Computed values

## Hf2Ni2InBi [I-42d]
DFT-r2SCAN results
remark: without LO-TO splitting
highest phonon wavenumber at q = 0 (without LO–TO splitting): 228 cm-1

## Pd5As3 [Pmmn]
r2SCAN+rVV10 results
net magnetic moment μ: 0.0 μB/atom

## KVO2(SeO4)·3H2O [P21], n-type carriers
r2SCAN with spin–orbit coupling results
peak τ-scaled power factor σS²/τ at 300 K: 16 ×10¹⁰ W/(m K² s)
peak τ-scaled power factor σS²/τ at 600 K: 23 ×10¹⁰ W/(m K² s)
peak τ-scaled power factor σS²/τ at 900 K: 24 ×10¹⁰ W/(m K² s)

## YHAt2 [P63/mmc]
r2SCAN+D3(BJ) results
ΔH_f: -1.4 eV per atom

## BaTi8S16 [P-3m1]
r2SCAN+rVV10 results
reflectivity (450 nm): 23 %
reflectivity (550 nm): 39 %
reflectivity (633 nm): 35 %
reflectivity (650 nm): 36 %

## CeRhGe [Pnma]
DFT-r2SCAN results
net magnetic moment μ: 0.0 μB/atom

## Hf(0001) on HfO2(001) (baddeleyite structure)
r2SCAN+rVV10 results
separation between the metal and substrate slabs: 1.01 Å

## BaBiO2(NO3) [Cm]
DFT-r2SCAN results
number of 2p electrons per nitrogen atom in filled states: 1.8
occupied N 2p band centre relative to the VBM: -8.99 eV
number of 2p electrons per oxygen atom in filled states: 4.8
occupied O 2p band centre relative to the VBM: -3.25 eV

## Mg4ZnIn4 [I4/mmm]
DFT-r2SCAN results
zz component of the Mg electric-field-gradient tensor in its principal axis system: -0.08 ×10²¹ V/m²
electric field gradient asymmetry η at the magnesium nucleus: 0.59
magnitude of C_Q(Mg): 0.387 MHz
maximum magnesium nuclear quadrupole resonance (NQR) frequency: 0.110 MHz
zz component of the Zn electric-field-gradient tensor in its principal axis system: -1.63 ×10²¹ V/m²
electric field gradient asymmetry η at the zinc nucleus: 0.00

## InGa4AsP4 [R3m]
DFT-r2SCAN results
lowest optical phonon frequency at Γ (imaginary shown as negative): 48.89 cm-1
direction-averaged lattice contribution to the thermal conductivity at 300 K: 32.29 W m⁻¹ K⁻¹
κ_L (⊥ c, 300 K): 37.52 W m⁻¹ K⁻¹
isotropic average of the lattice thermal conductivity tensor at 300 K in the absence of isotopic disorder: 33.32 W m⁻¹ K⁻¹

## Hf3TaRu2 [P4/mmm]
DFT-r2SCAN results
hyperbolic window width: 0.00 eV
average imaginary part of the interband relative permittivity (800–2500 nm): 29

## NpI2Br2 [P2/m]
r2SCAN+rVV10 results
average partial charge on neptunium by Bader partitioning: 2.01 e
average partial charge on iodine by Bader partitioning: -0.42 e
average partial charge on bromine by Bader partitioning: -0.58 e

## CaMgSc4S8 [R3m]
DFT-r2SCAN results
ε_s: 13

## Co4Pt3 [I4/mmm]
DFT-PBEsol results
room-temperature resistivity: 5 μΩ-cm

## KHgI [P4/nmm]
r2SCAN+rVV10 shifted to the HSE06 gap results
calculated E_onset − E_g: 1.58 eV
direct absorption edge (α = 10 μm⁻¹): 2.66 eV
direct-transition absorption coefficient α(589 nm): 0.00 per μm
theoretical maximum power conversion efficiency of a 0.5 μm thick solar cell from direct absorption: 3.2 %

## NaBeSb [P-6m2]
HSEsol results
calculated minimum direct energy gap: 1.940 eV

## AlO(OH) [Pmn21]
vdW-DF2 results
lattice constant a: 2.883 Å
lattice parameter b: 4.379 Å
cell length c: 4.874 Å
observed: a = 2.83 Å (single crystal, 295 K, single-crystal X-ray diffraction, on the paper's own axes)

## Sr6HoSc(BO3)6 [R-3]
DFT-r2SCAN results
shear elastic modulus: 46.5 GPa
modulus of elasticity: 117 GPa
Poisson's ratio σ: 0.26
mass per unit volume: 4.51 g/cc
bulk modulus of elasticity: 78.9 GPa
elastic anisotropy (universal index): 0.26

## La2Ag3Al [Cm]
DFT-r2SCAN results
reflectivity (450 nm): 50 %
reflectivity (550 nm): 58 %
reflectivity (633 nm): 61 %
reflectivity (650 nm): 61 %

## PdAg2 [Pnma], (001) surface, 13.6 Å film
HISS results
remark: doubtful
work function φ: 4.5 eV

## Sn6SiO8 [F-43m]
DFT-PBEsol results
lowest optical phonon frequency at Γ (imaginary shown as negative): -55.16 cm-1
relative permittivity ε_r (electronic contribution, averaged over directions): 5.716
double refraction (n_e − n_o): 0.000

## Zr2FeRh [Fm-3m]
DFT-r2SCAN results
mass per unit volume: 8.25 g/cc
energy above the lowest-energy combination of other phases: 74 meV per atom
crystal binding energy relative to isolated atoms: 5.81 eV per atom
density of states at the Fermi energy: 0.47 per eV per atom

## Sc2SeS2 [Immm], at 600 K
DFT-r2SCAN results
frequency at 50% cumulative lattice thermal conductivity: 69 cm-1
frequency at 90% cumulative lattice thermal conductivity: 184 cm-1

## NaLi2BiBr6 [R3]
r2SCAN+rVV10 results
effective mass of conduction electrons within the a–b plane: 0.86 m_0
m_e* along c: 3.1 m_0

## SrHg(SeO3)2 [R-3]
DFT-HSE06 results
calculated E_gap: 3.6 eV

## ferroelectric orthorhombic HfO2
PET-OMAD-S (machine-learned potential) results
direction-averaged lattice contribution to the thermal conductivity at 300 K: 10.21 W m⁻¹ K⁻¹
isotropic average of the lattice thermal conductivity tensor at 300 K in the absence of isotopic disorder: 10.24 W m⁻¹ K⁻¹
observed: HfO2 (phase not stated): thermal conductivity = 1.14 W/(m K) (298 to 698 K)

## LiV4TlC42S8 [P1]
DFT-r2SCAN results
mass per unit volume: 2.74 g/cc
energy above the lowest-energy combination of other phases: 25 meV per atom
crystal binding energy relative to isolated atoms: 6.79 eV per atom
density of states at the Fermi energy: 0.07 per eV per atom

## Ga2Al3PBi4 [R3m]
rSCAN results
average DOS within approximately ±0.2 eV of the Fermi level: 0.037 states/eV per atom

## MnTa4S10 [R3m]
r2SCAN+rVV10 results
logarithmic derivative of the magnetic moment with respect to volume: 0.65
bulk modulus of elasticity: 37.3 GPa

## Ti4NiAg [P4/mmm], +2% (110) biaxial strain
DFT (LDA) results
average DOS within approximately ±0.2 eV of the Fermi level: 0.766 states/eV per atom

## InSbO4 [P21/c], holes
HSE06 with spin–orbit coupling results
Seebeck coefficient α for a doping density of 1e+18/cm³ at 900 K: 760 uV/K
Seebeck coefficient α for a doping density of 1e+19/cm³ at 900 K: 562 uV/K
Seebeck coefficient α for a doping density of 1e+20/cm³ at 900 K: 366 uV/K
Seebeck coefficient α for a doping density of 1e+21/cm³ at 900 K: 190 uV/K

## HgZn3S3Te [P3m1]
DFT-r2SCAN results
lowest optical phonon frequency at Γ (imaginary shown as negative): 28.47 cm-1